Simulation summary

r²SCAN+U run on Ba2Fe2O5 (space group Ama2, No. 40) finished: ρ_calc = 5.71 g/cm^3
hybrid DFT (HSE06) run on Ba2O4Tc (space group C2/m, No. 12) finished: maximum local magnetic moment = 0.47 Bohr magnetons, magnetisation μ_0M = 0.00 T, energetic preference for ferromagnetism over the lowest-lying alternative ordering = -7 meV per magnetic atom
r²SCAN0 run on Ba2Cl6Ra (space group I4/mmm, No. 139) finished: calculated E_g = 7.72 eV
DFT (r2SCAN) run on PaSb2 (space group P4/nmm) finished: ρ_calc = 9.51 g/cm^3, signed distance to the hull of all other phases (positive above) = -119 meV per atom, cohesive energy (E_coh) = 4.45 eV/atom, total DOS at the Fermi energy = 0.86 per eV per atom
MS2 run on ceria (CeO2) (space group Fm-3m) finished: directional harmonic mean hole mass ⟨1/m_h*⟩⁻¹ = 1.401 m₀
DFT (LDA) run on AlCdInS4, 2D sheet, parallel-stacked bilayer with S directly above non-interfacial S (remark: doubtful) finished: electron affinity χ = 4.45 eV
rev-vdW-DF2 run on CGe (space group P63/mmc, No. 194), 2D sheet, number of layers: 2 finished: cleavage energy E_cl = 0.32 J/m2
DFT (r2SCAN) run on B4Co2GdNi2 (space group Pmmn, No. 59) finished: G = 91.6 GPa, elastic modulus (E) = 242 GPa
DFT-PBEsol run on 3C-Ag, at 3 GPa finished: calculated E_g = 0.00 eV; vs lab value: Ag (Fm-3m) at ambient pressure: band gap 0 eV (a metal, no gap)
PBE+D3(BJ) run on S2Se2SnZr (space group P2/m, No. 10), 2D sheet, 1L finished: cleavage energy E_cl = 0.36 J/m2
r²SCAN+U run on F6FeNaZn (space group P-31c, No. 163) finished: volume = 11.7 Å³ per atom
r²SCAN+rVV10 run on BaP2Pd2 (space group P4/mmm, No. 123) finished: volume = 20.6 Å³ per atom
DFT-PBE run on NbRu3Sn2 (space group P-3m1, No. 164) finished: maximum local magnetic moment = 0.17 Bohr magnetons, magnetisation μ_0M = 0.06 T, absolute DOS spin polarization at E_F = 18 %, energetic preference for ferromagnetism over the lowest-lying alternative ordering = 1 meV per magnetic atom
hybrid DFT (HSE06) run on Cs2F6Th (space group Fm-3m, No. 225) finished: calculated E_g = 8.06 eV
r²SCAN+rVV10 run on LaRhTe (space group F-43m, No. 216) finished: bulk elastic modulus = 97 GPa
PBEsol+DMFT at 600 K with a fixed double counting run on low-temperature phase MnBi (space group P63/mmc), double counting: fixed, kelvin: 600 finished: minimum of the magnetic-ion character at the VBM and at the CBM (DMFT, 0 if gapless or if the gap is set by a wide band) = 0.0 %
DFT (r2SCAN) run on NiSiY (space group Pnma, No. 62) finished: volume = 17.0 Å³ per atom
DFT-PBE run on YMg5Pt6Sn3 (space group P31m) finished: ρ_calc = 9.59 g/cm^3, signed distance to the hull of all other phases (positive above) = -2 meV per atom, cohesive energy (E_coh) = 4.39 eV/atom, total DOS at the Fermi energy = 0.45 per eV per atom
DFT (r2SCAN) run on tetragonal Na3S4Sb (space group P-421c, No. 114) finished: ρ_calc = 2.84 g/cm^3, signed distance to the hull of all other phases (positive above) = -15 meV per atom, cohesive energy (E_coh) = 3.14 eV/atom
DFT (r2SCAN) run on N2Rh (space group Pnnm, No. 58) (remark: the magnetic order is undecided) finished: maximum local magnetic moment = 0.17 Bohr magnetons, magnetisation μ_0M = 0.11 T, absolute DOS spin polarization at E_F = 8 %, energetic preference for ferromagnetism over the lowest-lying alternative ordering = 2 meV per magnetic atom
optB88-vdW run on Zr (space group Fm-3m, No. 225) finished: mean density of states in a window of roughly ±0.2 eV centred on E_F = 1.467 states/eV per atom, average Fermi velocity = 5.070 10⁵ m/s
r²SCAN+rVV10 run on As2Cs2Pd (space group Cmcm, No. 63), spin polarization neglected finished: ρ_calc = 5.23 g/cm^3, cohesive energy (E_coh) = 3.08 eV/atom
DFT (r2SCAN) run on CaGeNi2 (space group P63/mmc, No. 194) finished: G = 40 GPa, elastic modulus (E) = 104 GPa
the Bethe-Salpeter equation (on r²SCAN's bands) run on BaSr2NiO4 (space group Immm) finished: S_1 exciton binding energy (BSE) = 1.959 eV, energy offset ΔE of the lowest optically bright exciton from the lowest singlet state = 1444 meV, energy of the first non-dark singlet exciton relative to the lowest singlet = 1435 meV, first bright exciton's total oscillator strength = 0.55 per nm³, lowest bright exciton oscillator strength for optimally polarised light = 1.6 per nm³, exciton singlet–triplet splitting = 679.5 meV
DFT (r2SCAN) run on AsBCd3O3 (space group P63/mmc, No. 194) finished: net magnetization = 0.00 Bohr magnetons per atom
r²SCAN+U run on Co2MnMoO6 (space group R3, No. 146) (remark: the magnetic order is undecided) finished: maximum local magnetic moment = 4.09 Bohr magnetons, magnetisation μ_0M = 0.00 T, energetic preference for ferromagnetism over the lowest-lying alternative ordering = -18 meV per magnetic atom
DFT-PBE run on Al2NiTm (space group Cmcm, No. 63) finished: G = 59.2 GPa, elastic modulus (E) = 147 GPa
r²SCAN, of the electrons alone, at long wavelengths run on Br5CsSn2 (space group Ima2, No. 46) finished: linear birefringence = 0.277, refr. index = 2.099
r²SCAN+rVV10 run on KNaPb2Se3 (space group Cc, No. 9) finished: volume = 32.1 Å³ per atom
r²SCAN, of the electrons alone, at long wavelengths run on AgBrSb2Se3 (space group C2/m, No. 12) finished: linear birefringence = 1.444, refr. index = 3.691
PET-OMat-S+D3(BJ) (machine-learned potential) run on Se3Y2 (space group R-3m, No. 166), 2D sheet, number of layers: 2 finished: cleavage energy E_cl = 0.33 J/m2
PBE+D3(BJ) run on 8H-CSi, (0001) in-plane biaxial strain of -1.5% finished: m_e* = 0.37 m₀; vs lab value: unstrained CSi (α, P63mc): electron mass 0.62 m_e (weighted average over directions)